Calculated properties

Compound, Symmetry, Functional, Result, observed
Na2MnTe3, C2/m, r2SCAN+rVV10, energy above hull (E_hull) 68 meV/atom; atomization energy per atom 2.92 eV atom⁻¹; density of states at the Fermi energy 0.21 per eV per atom; γ_bare 3.00 mJ/(mol K²); ρ_calc 4.83 g cm⁻³; formation enthalpy with spin-orbit coupling -0.716 eV atom⁻¹, -
Ni3S2, No. 63, r²SCAN, energy above hull (E_hull) 137 meV/atom; atomization energy per atom 4.27 eV atom⁻¹; density of states at the Fermi energy 0.50 per eV per atom; γ_bare 5.85 mJ/(mol K²); ρ_calc 6.57 g cm⁻³, "Ni3S2 (R32): cohesive energy 4.3 eV per atom, Sommerfeld coefficient 8.1 mJ/(mol K²) (at low temperatures, by heat-pulse calorimetry); Ni3S2 (heazlewoodite, R32): density 5.82 g/cm³ (measured specific gravity, natural mineral)"
La2Co5Ga4, Fmmm, r²SCAN, energy above hull (E_hull) 187 meV/atom; atomization energy per atom 4.16 eV atom⁻¹; density of states at the Fermi energy 0.34 per eV per atom; γ_bare 8.9 mJ/(mol K²); ρ_calc 7.48 g cm⁻³, -
URhGa5, P4/mmm, r²SCAN, energy above hull (E_hull) 0.0 meV/atom; atomization energy per atom 4.13 eV atom⁻¹; density of states at the Fermi energy 0.38 per eV per atom; γ_bare 6.30 mJ/(mol K²); ρ_calc 9.05 g cm⁻³; formation enthalpy with spin-orbit coupling -0.543 eV atom⁻¹, -
IrPdIn2, P4/mmm, r²SCAN, energy above hull (E_hull) 55 meV/atom; atomization energy per atom 4.35 eV atom⁻¹; density of states at the Fermi energy 0.38 per eV per atom; γ_bare 3.56 mJ/(mol K²); ρ_calc 12.84 g cm⁻³; formation enthalpy with spin-orbit coupling -0.329 eV atom⁻¹, -
Mg3SnN, No. 221, r²SCAN, energy above hull (E_hull) 91 meV/atom; atomization energy per atom 3.12 eV atom⁻¹; density of states at the Fermi energy 0.58 per eV per atom; γ_bare 6.85 mJ/(mol K²); ρ_calc 4.12 g cm⁻³; formation enthalpy with spin-orbit coupling -0.490 eV atom⁻¹, -
Cs2SrIrO6, Fm-3m, r²SCAN, energy above hull (E_hull) 41 meV/atom; atomization energy per atom 4.26 eV atom⁻¹; density of states at the Fermi energy 0.46 per eV per atom; γ_bare 10.8 mJ/(mol K²); ρ_calc 6.33 g cm⁻³; formation enthalpy with spin-orbit coupling -1.536 eV atom⁻¹, -
Ca3CuGe3, No. 12, r²SCAN, energy above hull (E_hull) 0.0 meV/atom; atomization energy per atom 3.77 eV atom⁻¹; density of states at the Fermi energy 0.24 per eV per atom; γ_bare 3.92 mJ/(mol K²); ρ_calc 4.29 g cm⁻³, -